Computed values

r²SCAN gives TiNi<sub>14</sub>Zn intermetallic (P4/mmm, tetragonal) a net spin moment of 0.48 μB/atom.
GGA-PBEsol gives ReF<sub>6</sub> (rhenium fluoride) (R-3, rhombohedral) (on the lattice of MnF6) a net spin moment of 0.14 μB/atom.
r²SCAN predicts that BaMnF<sub>4</sub> (barium manganese fluoride) (Cmc2<sub>1</sub>, orthorhombic) (remark: in its own antiferromagnetic order) has a net spin moment of 0.00 μB/atom.
WC gives TiMn<sub>2</sub>In intermetallic (P4/mmm, tetragonal) (on the lattice of TiMn2Al) a net spin moment of 0.70 μB/atom.
r²SCAN gives WMnB<sub>2</sub> (tungsten manganese boride) (Amm2, orthorhombic) a net spin moment of 0.00 μB/atom.
r2SCAN+U predicts that LiFeP2O7 (P21) has a net spin moment of 0.00 μB/atom.
r²SCAN gives MnPd<sub>12</sub>Sn<sub>3</sub> intermetallic (P4/mmm, tetragonal) a net spin moment of 0.30 μB/atom.
r2SCAN+SOC gives VFe<sub>2</sub>ZnN (vanadium iron zinc nitride) (P4/mmm, tetragonal) (remark: not the ground state) a net spin moment of 1.15 μB/atom.
HSE06 predicts that Au<sub>4</sub>Si<sub>5</sub>O<sub>12</sub> (I-4, tetragonal) has a net spin moment of 0.00 μB/atom.
r²SCAN gives TlY<sub>2</sub>BiO<sub>7</sub> (thallium yttrium bismuth oxide) (C2, monoclinic) a net spin moment of 0.00 μB/atom.
r²SCAN predicts that Mn<sub>2</sub>Pt<sub>9</sub>Au intermetallic (P4/mmm, tetragonal) has a net spin moment of 0.80 μB/atom.
r²SCAN gives NiMn2Se4 (Fd-3m) a net spin moment of 0.86 μB/atom.
r2SCAN+D4 predicts that ordered W<sub>0.5</sub>Mo<sub>0.5</sub>O<sub>3</sub> (Pmn2<sub>1</sub>, orthorhombic) has a net spin moment of 0.00 μB/atom.
rSCAN predicts that TiCrIrZn intermetallic (F-43m, cubic) (-3% uniaxial strain along [001]) has a net spin moment of 0.75 μB/atom.
r2SCAN+U gives Na<sub>2</sub>CoC<sub>2</sub>O<sub>6</sub> (P-1, triclinic) a net spin moment of 0.00 μB/atom.
r2SCAN+U gives BaCr<sub>2</sub>O<sub>6</sub> (barium chromium oxide) (Cmcm, orthorhombic) (remark: the magnetic order is undecided) a net spin moment of 0.00 μB/atom.
r2SCAN+rVV10 predicts that PbCa<sub>3</sub>Se<sub>3</sub>S (Pm-3m, cubic) has a net spin moment of 0.00 μB/atom.
r²SCAN gives Co<sub>8</sub>Ni intermetallic (I4/mmm, tetragonal) a net spin moment of 1.74 μB/atom.
HSE06 predicts that La2Si2O7 (Pnma) has a net spin moment of 0.00 μB/atom.
r²SCAN gives SrRuIrO<sub>6</sub> (strontium ruthenium iridium oxide) (P312, trigonal) a net spin moment of 0.00 μB/atom.
r²SCAN predicts that Co5Ni4Pt4 (I4/m) has a net spin moment of 1.11 μB/atom.
r2SCAN+rVV10 predicts that Rb<sub>3</sub>Y<sub>3</sub>PaSe<sub>8</sub> (rubidium yttrium protactinium selenide) (R-3m, rhombohedral) has a net spin moment of 0.00 μB/atom.
r²SCAN gives Sr<sub>7</sub>In<sub>3</sub>O<sub>2</sub> (strontium indium oxide) (I4/mmm, tetragonal) a net spin moment of 0.00 μB/atom.
r²SCAN predicts that pyrite-type NiS<sub>2</sub> (Pa-3, cubic) has a net spin moment of 0.00 μB/atom.
vdW-DF2 gives CaRuO<sub>4</sub> (calcium ruthenium oxide) (I4<sub>1</sub>/amd, tetragonal) (-3% biaxial strain in the (001) plane) a net spin moment of 0.00 μB/atom.
r²SCAN predicts that beta-FeB (Pnma, orthorhombic) has a net spin moment of 0.00 μB/atom. In the lab, it shows a net moment of 0.55 μB/atom (from magnetic isotherms, on a polycrystal).
r²SCAN gives Co<sub>21</sub>Sn<sub>2</sub>B<sub>6</sub> (cobalt tin boride) (Fm-3m, cubic) a net spin moment of 0.92 μB/atom. Measurements on it find a saturation moment per atom of 0.514 μB (tau (Cr23C6 type), per Co atom, extrapolated to 0 K and infinite field).
r2SCANh predicts that FeTe<sub>2</sub>O<sub>5</sub>Br (P2<sub>1</sub>/c, monoclinic) has a net spin moment of 0.00 μB/atom.
r²SCAN gives Ru<sub>2</sub>VIn intermetallic (Fm-3m, cubic) a net spin moment of 0.00 μB/atom.
r²SCAN predicts that Y<sub>3</sub>CoZn intermetallic (C2/m, monoclinic) has a net spin moment of 0.00 μB/atom.
r²SCAN predicts that EuAg<sub>2</sub>Al<sub>3</sub> intermetallic (P6/mmm, hexagonal) has a net spin moment of 0.00 μB/atom.
r²SCAN gives KHf<sub>4</sub>Nb<sub>2</sub>N<sub>9</sub> (potassium hafnium niobium nitride) (P2/m, monoclinic) a net spin moment of 0.00 μB/atom.